Calculated properties

Calculations on Ga5N2As3 (space group Imm2) with PET-MAD-S 1.6 (machine-learned potential) yield an E_form of -0.30 eV per atom.

With SevenNet-0 (machine-learned potential), we obtain for BaCdH2O2F2 (space group Pm) a lowest zone-center optical phonon frequency (negative if imaginary) of 18.59 cm^-1.

With r2SCAN, we obtain for monoclinic Y2MoO6 a Vzz(Mo) of 8.97 ×10²¹ V/m², a quadrupole asymmetry parameter for molybdenum of 0.99, a magnitude of the Mo quadrupole coupling constant of 4.77 MHz and a maximum molybdenum nuclear quadrupole resonance (NQR) frequency of 1.26 MHz.

With r2SCAN, we obtain for Sc4CoRh2 (space group R-3m) a plasma frequency of 2.50 eV, a root mean square (RMS) electron velocity on the Fermi surface of 2.78 ×10⁵ m/s, a resistivity–mean free path product (ρλ) of 24.2 ×10⁻¹⁶ Ω m², a ħω_p,min of 2.49 eV, an ωp,max of 2.52 eV and a figure of merit ρλ along the optimal transport axis of 23.5 ×10⁻¹⁶ Ω m².

With r2SCAN, we obtain for Pd4Te (space group P-42_1c) a L* value of 76, an a* (CIELAB colour) of -1, a CIELAB b* of 4 and a CIE 1976 a,b chroma of 4.

Calculations on Pd5AgSe (space group P4/mmm) with SG4 yield an electronic DOS in a window of about ±0.2 eV centered on the Fermi energy of 0.462 states/eV per atom.

Calculations on Fe3MnPtNi7 (space group Pmmm) with r2SCAN yield a total magnetic moment per atom of 1.57 μB/atom.

Calculations on SrMgAlSn2 (space group I-4m2) with r2SCAN yield a plasma frequency of 4.17 eV, a root mean square (RMS) electron velocity on the Fermi surface of 7.55 ×10⁵ m/s, a resistivity–mean free path product (ρλ) of 23.7 ×10⁻¹⁶ Ω m², a ħω_p,min of 3.18 eV, an ωp,max of 5.65 eV and a figure of merit ρλ along the optimal transport axis of 13.9 ×10⁻¹⁶ Ω m².

Calculations on Mg4Zn3Ga4 (space group P2/m) with r2SCAN yield a shear modulus of elasticity of 18.3 GPa, a modulus of elasticity of 49.7 GPa, a Poisson coefficient of 0.36, a crystal density of 4.86 g/cm³, a bulk modulus of 52.3 GPa and an A^U of 1.5.

Calculations on CuMg3O4 (space group Cmmm) with r2SCAN+U yield an average net Bader charge per Cu atom of 1.18 e, an average net Bader charge per Mg atom of 1.75 e and an average net Bader charge per O atom of -1.60 e.

Calculations on ScHfGa2 (space group P4/mmm) with r2SCAN yield a density of states at the Fermi level with spin-orbit coupling of 0.63 per eV per atom.

Calculations on CrPd8 (space group I4/mmm) with PBEsol+DMFT (remark: not the ground state) yield a largest persistent d-electron local moment in the paramagnet of 4.233 Bohr magnetons and a largest instantaneous d-shell magnetic moment of 4.337 Bohr magnetons.

Calculations on Na4Y2ScInS8 (space group C2/m) (under biaxial strain of +2% in the (100) plane) with PBEsol yield a calculated minimum direct energy gap of 1.089 eV.

Calculations on Ag2ZnSiS4 (space group I-4) (+0.8% uniaxial strain along [110]) with PET-OMat-S (machine-learned potential) yield a strain-induced change in total energy of 0.243 meV/atom and a uniaxial tensile stress (negative in compression) of 0.477 GPa.

Calculations on MoCrRh4 (space group Amm2) with r2SCAN yield a B0 of 248 GPa.

Calculations on monoclinic ZrO2 (space group P21/c) (-4.5% uniaxial strain along [001]) with rigid-ion Morse (force field) yield a mean atomic volume of 11.4 Å^3/atom. Experiment gives unstrained ZrO2 (P21/c) a volume of 11.88 Å³/atom (diffraction).